DFT results

YPd3Au3 in R-3 by r2SCAN -> E_hull 59 meV/atom, cohesive energy 4.32 eV per atom, electronic DOS g(EF) 0.38 per eV per atom, bare linear specific-heat coefficient γb 6.30 mJ/(mol K²), mass density 13.51 g/cm^3, formation enthalpy with spin-orbit coupling -0.509 eV per atom
CrCuNaS3 in P21/m by r2SCAN -> E_hull 72 meV/atom, cohesive energy 3.76 eV per atom, electronic DOS g(EF) 0.32 per eV per atom, bare linear specific-heat coefficient γb 4.56 mJ/(mol K²), mass density 3.55 g/cm^3
La2PdPt4Sn3 in P-4m2 by r2SCAN -> E_hull 68 meV/atom, cohesive energy 5.35 eV per atom, electronic DOS g(EF) 0.60 per eV per atom, bare linear specific-heat coefficient γb 14.2 mJ/(mol K²), mass density 11.48 g/cm^3, formation enthalpy with spin-orbit coupling -0.873 eV per atom
Co5CuGa4 in P4/mmm by r2SCAN -> E_hull 67 meV/atom, cohesive energy 3.97 eV per atom, electronic DOS g(EF) 0.28 per eV per atom, bare linear specific-heat coefficient γb 6.7 mJ/(mol K²), mass density 9.02 g/cm^3
CaMnP2 in Pnma by r2SCAN -> E_hull 52 meV/atom, cohesive energy 3.95 eV per atom, electronic DOS g(EF) 0.05 per eV per atom, bare linear specific-heat coefficient γb 0.44 mJ/(mol K²), mass density 3.41 g/cm^3
Nb2SnTi in Ama2 by r2SCAN -> E_hull 37 meV/atom, cohesive energy 5.46 eV per atom, electronic DOS g(EF) 1.27 per eV per atom, bare linear specific-heat coefficient γb 11.96 mJ/(mol K²), mass density 7.94 g/cm^3, formation enthalpy with spin-orbit coupling -0.256 eV per atom
Sr2MgAg2 in C2/m by r2SCAN -> E_hull 14 meV/atom, cohesive energy 2.45 eV per atom, electronic DOS g(EF) 0.52 per eV per atom, bare linear specific-heat coefficient γb 6.10 mJ/(mol K²), mass density 4.62 g/cm^3
HoCoGa in Pnma by r2SCAN -> E_hull 19 meV/atom, electronic DOS g(EF) 0.61 per eV per atom, bare linear specific-heat coefficient γb 4.29 mJ/(mol K²), mass density 9.18 g/cm^3, μ_net without 4f moments 0.00 μB per formula unit
CsInO in Cmce by r2SCAN+rVV10 -> E_hull 0.0 meV/atom, cohesive energy 3.40 eV per atom, electronic DOS g(EF) 0.019 per eV per atom, bare linear specific-heat coefficient γb 0.15 mJ/(mol K²), mass density 5.57 g/cm^3
Sr2Ni5Zn12 in R-3m by r2SCAN -> E_hull 42 meV/atom, cohesive energy 2.56 eV per atom, electronic DOS g(EF) 0.47 per eV per atom, bare linear specific-heat coefficient γb 21.1 mJ/(mol K²), mass density 7.19 g/cm^3
Fe2MgSc6 in Immm by r2SCAN -> E_hull 73 meV/atom, cohesive energy 3.90 eV per atom, electronic DOS g(EF) 1.07 per eV per atom, bare linear specific-heat coefficient γb 22.68 mJ/(mol K²), mass density 3.51 g/cm^3
Cu2Si in C2/m by r2SCAN -> E_hull 117 meV/atom, cohesive energy 4.10 eV per atom, electronic DOS g(EF) 0.27 per eV per atom, bare linear specific-heat coefficient γb 1.89 mJ/(mol K²), mass density 7.04 g/cm^3
CuS3ScTl in P21/m by r2SCAN -> E_hull 54 meV/atom, cohesive energy 4.25 eV per atom, electronic DOS g(EF) 0.44 per eV per atom, bare linear specific-heat coefficient γb 6.18 mJ/(mol K²), mass density 5.00 g/cm^3, formation enthalpy with spin-orbit coupling -1.080 eV per atom
Ag5MnTe6 in C2/m by r2SCAN+rVV10 -> E_hull 42 meV/atom, cohesive energy 2.97 eV per atom, electronic DOS g(EF) 0.49 per eV per atom, bare linear specific-heat coefficient γb 13.8 mJ/(mol K²), mass density 7.75 g/cm^3, formation enthalpy with spin-orbit coupling -0.110 eV per atom
Mg3RhCu2In3 in P-62m by r2SCAN -> E_hull 80 meV/atom, cohesive energy 3.03 eV per atom, electronic DOS g(EF) 0.32 per eV per atom, bare linear specific-heat coefficient γb 6.75 mJ/(mol K²), mass density 6.67 g/cm^3
As2Ca2NRu2 in C2/m by r2SCAN -> E_hull 11 meV/atom, cohesive energy 4.70 eV per atom, electronic DOS g(EF) 0.46 per eV per atom, bare linear specific-heat coefficient γb 7.56 mJ/(mol K²), mass density 5.87 g/cm^3
C2SSnV4 in P-6m2 by r2SCAN -> E_hull 83 meV/atom, cohesive energy 5.65 eV per atom, electronic DOS g(EF) 0.50 per eV per atom, bare linear specific-heat coefficient γb 9.52 mJ/(mol K²), mass density 6.34 g/cm^3, formation enthalpy with spin-orbit coupling -0.635 eV per atom
NbPtSe4 in Cm by r2SCAN+rVV10 -> E_hull 105 meV/atom, cohesive energy 4.57 eV per atom, electronic DOS g(EF) 0.63 per eV per atom, bare linear specific-heat coefficient γb 8.94 mJ/(mol K²), mass density 7.47 g/cm^3, formation enthalpy with spin-orbit coupling -0.615 eV per atom
Re3Sc2Si4 in P41212 by r2SCAN -> E_hull 0.0 meV/atom, cohesive energy 6.15 eV per atom, electronic DOS g(EF) 0.25 per eV per atom, bare linear specific-heat coefficient γb 5.22 mJ/(mol K²), mass density 9.37 g/cm^3, formation enthalpy with spin-orbit coupling -0.639 eV per atom
Pd3RhZn4 in Pmmm by r2SCAN -> E_hull 0.0 meV/atom, cohesive energy 3.54 eV per atom, electronic DOS g(EF) 0.17 per eV per atom, bare linear specific-heat coefficient γb 3.20 mJ/(mol K²), mass density 10.35 g/cm^3
AlPd4Zn5 in C2/m by r2SCAN -> E_hull 48 meV/atom, cohesive energy 3.26 eV per atom, electronic DOS g(EF) 0.28 per eV per atom, bare linear specific-heat coefficient γb 6.5 mJ/(mol K²), mass density 9.23 g/cm^3
B2BaRu2 in I4/mmm by r2SCAN -> E_hull 0.0 meV/atom, cohesive energy 5.77 eV per atom, electronic DOS g(EF) 0.48 per eV per atom, bare linear specific-heat coefficient γb 5.65 mJ/(mol K²), mass density 6.63 g/cm^3
FeSe2Zr6 in P-62m by r2SCAN -> E_hull 40 meV/atom, cohesive energy 5.57 eV per atom, electronic DOS g(EF) 0.54 per eV per atom, bare linear specific-heat coefficient γb 11.43 mJ/(mol K²), mass density 7.20 g/cm^3
FeMnSi2 in P4/mmm by r2SCAN -> E_hull 119 meV/atom, cohesive energy 4.52 eV per atom, electronic DOS g(EF) 0.45 per eV per atom, bare linear specific-heat coefficient γb 4.24 mJ/(mol K²), mass density 6.66 g/cm^3
Ba3MgO9Sn2 in P-3m1 by r2SCAN -> E_hull 110 meV/atom, cohesive energy 5.01 eV per atom, electronic DOS g(EF) 0.47 per eV per atom, bare linear specific-heat coefficient γb 16.5 mJ/(mol K²), mass density 6.40 g/cm^3, formation enthalpy with spin-orbit coupling -2.343 eV per atom
Y2Rh3IrSi4 in P-4m2 by r2SCAN -> E_hull 0.0 meV/atom, cohesive energy 6.23 eV per atom, electronic DOS g(EF) 0.39 per eV per atom, bare linear specific-heat coefficient γb 9.3 mJ/(mol K²), mass density 8.07 g/cm^3, formation enthalpy with spin-orbit coupling -1.187 eV per atom
Sc4CoNi3 in P4/mmm by r2SCAN -> E_hull 4 meV/atom, cohesive energy 4.78 eV per atom, electronic DOS g(EF) 0.50 per eV per atom, bare linear specific-heat coefficient γb 9.44 mJ/(mol K²), mass density 5.52 g/cm^3
Sc2ZnIn in Fm-3m by r2SCAN -> E_hull 23 meV/atom, cohesive energy 3.44 eV per atom, electronic DOS g(EF) 0.76 per eV per atom, bare linear specific-heat coefficient γb 7.16 mJ/(mol K²), mass density 5.48 g/cm^3
YRu2RhC in P4/mmm by r2SCAN -> E_hull 40 meV/atom, cohesive energy 6.28 eV per atom, electronic DOS g(EF) 0.44 per eV per atom, bare linear specific-heat coefficient γb 5.15 mJ/(mol K²), mass density 9.51 g/cm^3
S2SnTa in P-6m2 by r2SCAN -> E_hull 4 meV/atom, cohesive energy 5.22 eV per atom, electronic DOS g(EF) 0.26 per eV per atom, bare linear specific-heat coefficient γb 2.48 mJ/(mol K²), mass density 7.19 g/cm^3, formation enthalpy with spin-orbit coupling -0.936 eV per atom [lab value: S2SnTa (P63/mmc): Sommerfeld coefficient 4.44 mJ/(mol K²) (at a low temperature, from the heat capacity, on a single crystal), density 7.31 g/cm³ (density from cell, neutron powder diffraction)]
Fe5Ti4V in P4/mmm by r2SCAN -> E_hull 20 meV/atom, cohesive energy 4.86 eV per atom, electronic DOS g(EF) 0.58 per eV per atom, bare linear specific-heat coefficient γb 13.6 mJ/(mol K²), mass density 6.50 g/cm^3
AuPd9Sb2 in P4/mmm by r2SCAN -> E_hull 18 meV/atom, cohesive energy 4.09 eV per atom, electronic DOS g(EF) 0.46 per eV per atom, bare linear specific-heat coefficient γb 13.0 mJ/(mol K²), mass density 12.1 g/cm^3, formation enthalpy with spin-orbit coupling -0.298 eV per atom